Computed values

zinc-blende strontium monoxide; GGA-PBEsol; static dielectric constant 7.1; vs lab value: SrO (Fm-3m): static permittivity 13.3 (273 K, at 2 MHz)
Br₅IInNa₂Y (P1), constrained to the Na₂InSbIBr₅ lattice; r²SCAN; static dielectric constant 9.7
AsBa₂MgP (Cmc2₁); r²SCAN and r²SCAN+rVV10; static dielectric constant 15.4
BaBi₃Fe₃O₁₂Ti (R3); r²SCAN+U, with HSE06's ε∞; static dielectric constant 43.1; vs lab value: Bi0.75Ba0.25Fe0.75Ti0.25O3 (alloy): static permittivity 557 (ceramic, doped with 0.1 wt% MnO2)
Li2Cu5Si4O14 (P-1); r²SCAN and HSE06; static dielectric constant 7.2
Se₄Te₂W₃ (P6̄m2); r²SCAN and r²SCAN+rVV10; static dielectric constant 12.7
BiO₆SbZn₂ (R3); r²SCAN; static dielectric constant 27.7
Mg₂O₈Ti₃ (C2/m); r²SCAN; static dielectric constant 39.2
AlBiLiO₆Sc (R3), under uniaxial strain of +1.5% in the [11̄00] direction; GGA-PBEsol; static dielectric constant 15.8
CdCuI₃ (C2/m); r²SCAN+D3(BJ); static dielectric constant 8.6
CaF₁₂Sb₂ (P1̄); r²SCAN and r²SCAN+rVV10; static dielectric constant 4.8
NaSr2AgCl6 (R3); GGA-PBEsol; static dielectric constant 6.9
Ba₇MgO₃₂W₈ (P1); B3LYP; static dielectric constant 9.7
CaCuF₆Rh (P4₂nm); r²SCAN; static dielectric constant 10.4
InO₁₄P₄Sb (Pna2₁); r²SCAN; static dielectric constant 6.2
AlGaMnSe₄ (I4̄); r²SCAN+rVV10 and HSE06; static dielectric constant 8.4
spinel zinc orthosilicate; GGA-PBEsol; static dielectric constant 12.2; vs lab value: Zn2SiO4 (willemite, R-3): static permittivity 6.5 (ceramic, microwave frequency, up to 97% dense)
H₈NC₃Cl (P2₁/c); r²SCAN+D3(BJ)-ATM; static dielectric constant 4.0
B₂CeClO₄ (P1̄); r²SCAN+U and HSE06; static dielectric constant 10.6
PdPt₃Si₄Ti₂Zr₂ (Fmm2); GGA-PBEsol (remark: doubtful); static dielectric constant 22.4
alpha-cristobalite germanium(IV) oxide (P4₁2₁2), (100) in-plane biaxial strain of -1%; r²SCAN; static dielectric constant 5.4; vs lab value: unstrained GeO2 (P42/mnm): static permittivity 14.5 (single crystal, in the basal plane, infrared reflectance)
AsBa₄K₄P₃ (P4̄3m); r²SCAN; static dielectric constant 9.8
PbBiVO5 (P-1), at 5 GPa; GGA-PBEsol; static dielectric constant 34.5
Bi₂CeLi₃ (P3̄m1); r²SCAN and HSE06; static dielectric constant 26.3
AsEuLiS₃ (P2₁/c); PBEsol+U; static dielectric constant 13.2
SrCa3O4 (Pm-3m), +3% biaxial strain in the (001) plane, other dimensions held; GGA-PBEsol; static dielectric constant 34.1
BaCuAs2O7 (P21/c); r²SCAN and HSE06; static dielectric constant 7.7
Bi₃Ga₅O₁₂ (Ia3̄d); r²SCAN; static dielectric constant 53.7
C₂Ca₆CoN₇ (P2₁2₁2); r²SCAN and PBEsol+U; static dielectric constant 14.1
PZT 75/25 (P1); r²SCAN; static dielectric constant 88.8; vs lab value: PbZr0.75Ti0.25O3 (alloy): static permittivity 380 (ceramic, doped with 1 mol% Nb2O5)
Ba3BiO3Cl3 (Pnma); r²SCAN and r²SCAN+rVV10; static dielectric constant 9.2
Sr2GeS4 (Ama2); r²SCAN and r²SCAN+rVV10; static dielectric constant 10.3